{"formula": "CsRbH2Se2", "sg": "Pm", "xc": "r2SCAN meta-GGA", "lowest zone-center optical phonon frequency (negative if imaginary) [1/cm]": 24.35, "mean electronic dielectric constant ε_∞": 2.848, "direction-averaged n(0)": 1.688}
{"formula": "tetragonal PtNi3Ge2", "sg": "P4mm", "xc": "PET-OMat-S (machine-learned potential)", "lowest zone-center optical phonon frequency (negative if imaginary) [1/cm]": 73.88}
{"formula": "Ruddlesden–Popper Sr3Ti2O7", "case": "shear strain of +1.5% between the [100] and [001] directions", "xc": "DFT (PBEsol)", "lowest zone-center optical phonon frequency (negative if imaginary) [1/cm]": 82.71, "mean electronic dielectric constant ε_∞": 5.439, "direction-averaged n(0)": 2.332, "experiment": "unstrained Sr3Ti2O7 (I4/mmm): electronic permittivity 4.7 (powder, infrared reflectivity fit)"}
{"formula": "rhombohedral HfNb3Se6", "sg": "R-3", "xc": "DFT (PBEsol)", "lowest zone-center optical phonon frequency (negative if imaginary) [1/cm]": 58.22}
{"formula": "hexagonal Zr5Zn", "sg": "P-62m", "case": "shear strain of +0.75% between the [1-100] and [11-20] directions", "xc": "DFT (PBEsol)", "lowest zone-center optical phonon frequency (negative if imaginary) [1/cm]": 66.66}
{"formula": "orthorhombic Ta3P5", "sg": "Cmcm", "case": "+3% (010) biaxial strain", "xc": "PET-MAD-S 1.6 (machine-learned potential)", "lowest zone-center optical phonon frequency (negative if imaginary) [1/cm]": 36.30}
{"formula": "tetragonal TaMoRu4Rh2", "sg": "P4/mmm", "xc": "PET-OMat-S (machine-learned potential)", "lowest zone-center optical phonon frequency (negative if imaginary) [1/cm]": 111.8}
{"formula": "BaRuFeS6", "sg": "P-6m2", "xc": "DFT (PBEsol)", "lowest zone-center optical phonon frequency (negative if imaginary) [1/cm]": 23.64}
{"formula": "tetragonal RbMg4As3", "sg": "P4/mmm", "xc": "DFT (PBEsol)", "lowest zone-center optical phonon frequency (negative if imaginary) [1/cm]": 38.73}
{"formula": "anatase (titanium dioxide)", "case": "shear strain of +3% between the [001] and [100] directions", "xc": "DFT (PBEsol)", "remark": "doubtful: the differences between the cells may be largely numerical noise or rounding", "lowest zone-center optical phonon frequency (negative if imaginary) [1/cm]": 134.4}
{"formula": "ilmenite cadmium metastannate", "sg": "R-3", "xc": "DFT (PBEsol)", "lowest zone-center optical phonon frequency (negative if imaginary) [1/cm]": 102.7}
{"formula": "tetragonal NbRh", "sg": "P4/mmm", "case": "(100)-plane biaxial strain: +1.6%, cell clamped out of plane", "xc": "DFT (PBEsol)", "lowest zone-center optical phonon frequency (negative if imaginary) [1/cm]": 143.8}